DFT results

When LaAg(SO4)2 (P-3m1) is calculated with r²SCAN, the calculated bandgap energy is 3.95 eV.
We ran HSE on La$_2$LuB$_3$N$_6$ (P-1) and found that its calculated bandgap energy is 3.35 eV.
When the Mn-Fe-Co-Pt compound MnFe$_9$CoPt (I4/mmm) (ordered I4/mmm structure with 100% unlike-atom pairs) is calculated with BEEF-vdW, the calculated bandgap energy is 0.00 eV.
When tantalum pentoxide (Pmmn) (+4.5% (001) biaxial strain) is calculated with GGA-PBEsol, the calculated bandgap energy is 2.06 eV. When unstrained Ta2O5 (phase not stated) is measured, the band gap is 3.9 eV.
When the barium copper germanide Ba$_3$Cu$_2$Ge$_4$ (C2/m) is calculated with r²SCAN, the calculated bandgap energy is 0.00 eV.
We ran GGA-PBEsol on the Sc-Ru-In compound Sc$_2$RuIn (P4/mmm) (under 3 GPa pressure) and found that its calculated bandgap energy is 0.00 eV.
When FeRh2In (P4/mmm) (-4.5% uniaxial strain along [100], other dimensions held) is calculated with r²SCAN, the calculated bandgap energy is 0.00 eV.
We ran HSE on Ca2AlGaN2 (P4mm) (on the lattice of Ca2InGaN2) and found that its calculated bandgap energy is 0.00 eV.
We ran rVV10 on the chromium ruthenium telluride CrRuTe (Cmcm) (under 4 GPa pressure) and found that its calculated bandgap energy is 0.00 eV.
When LaMgPtAl (C2/m) is calculated with r²SCAN, the calculated bandgap energy is 0.00 eV.
We ran HSE on the potassium samarium yttrium selenide K$_3$Sm$_2$YSe$_6$ (C2/m) (remark: 4f levels left out) and found that its calculated bandgap energy is 2.68 eV.
When Ca8BiSbTe4Br2 (C222) is calculated with HSE, the calculated bandgap energy is 1.18 eV.
When the Rb-Mg-Cd-Bi compound Rb$_2$MgCdBi$_2$ (P-4m2) is calculated with HSE, the calculated bandgap energy is 0.40 eV.
When the Ba-Sn compound Ba$_5$Sn$_2$ (Ibam) is calculated with r²SCAN, the calculated bandgap energy is 0.00 eV.
We ran HISS+SOC on zinc-blende InSb (F-43m) (+1.2% uniaxial strain along [110]) and found that its calculated bandgap energy is 0.41 eV. As measured, unstrained InSb (F-43m) has a band gap of 0.16 eV.
When Cs$_2$AsH (Cmcm) is calculated with r2SCAN+rVV10, the calculated bandgap energy is 1.09 eV.